r2SCAN+rVV10 run on ZnSb(001)/Cu3PSe4(010) finished: W_sep = 0.63 J/m^2, shortest film–substrate distance = 2.55 Å, interfacial dipole energy = 0.11 eV
rev-vdW-DF2 run on Cu2SiGeO6 (space group Pmm2) (remark: doubtful: the cells may be in different spin or electronic states, so their differences needn't come from the stated change) finished: mixing enthalpy with respect to Pmma CuSiO3 and Pmma CuGeO3 = 18.46 meV atom⁻¹
DFT (r2SCAN) run on L12 Pt3Y finished: wavelength of the reflectance dip = 720 nm, dip reflectance = 45 %
SOGGA11 run on tetragonal MgP4WZn2 (space group I-42m, No. 121) finished: E_form = -0.2 eV atom⁻¹
DFT (r2SCAN) run on cubic CsK2Sb (space group Fm-3m, No. 225) finished: shear modulus μ = 10 GPa, Young modulus = 24 GPa
r2SCAN+rVV10 run on C11H8Br2 (space group P21) finished: volume per atom = 12 Å³/atom; vs experiment: volume 12.37 Å³/atom (150 K, diffraction)
hybrid DFT (HSE06) run on monoclinic ordered Sc2Te2.5S0.5 (space group C2/m, No. 12) finished: calculated band gap Eg = 0.0 eV
DFT (r2SCAN) run on monoclinic C3MoV2W (space group Cm, No. 8) finished: imaginary dielectric function ε2 (interband only) at 3 eV = 17, imaginary dielectric function ε2 (interband only) at 5 eV = 12
HSE06 with spin–orbit coupling run on orthorhombic ordered Ba0.75Ca0.25O (space group Amm2, No. 38), positive charge carriers (holes) finished: Seebeck coefficient at room temperature and a carrier concentration of 1e+18 cm⁻³ = 625 uV/K, Seebeck coefficient at room temperature and a carrier concentration of 1e+19 cm⁻³ = 429 uV/K, Seebeck coefficient at room temperature and a carrier concentration of 1e+20 cm⁻³ = 247 uV/K, Seebeck coefficient at room temperature and a carrier concentration of 1e+21 cm⁻³ = 105 uV/K
DFT (r2SCAN) run on orthorhombic AlB4Cr2V(100) surface (space group Pmmm, No. 47), Cr2B2-terminated, with VAlB2 beneath finished: vacuum work function = 5.0 eV
r2SCAN+U run on triclinic GaNiO3 (space group P-1, No. 2), at 600 K finished: lattice thermal conductivity (κl) along [100] = 6.6 W/(m K), phonon thermal conductivity along b = 6.3 W/(m K), lattice thermal conductivity along the c axis = 6.9 W/(m K)
r2SCAN+U run on orthorhombic MgMnO4Zn (space group Imma, No. 74) finished: electron effective mass along b = 0.95 m₀, conduction-band effective mass along a = 0.99 m₀, me* along c = 3.7 m₀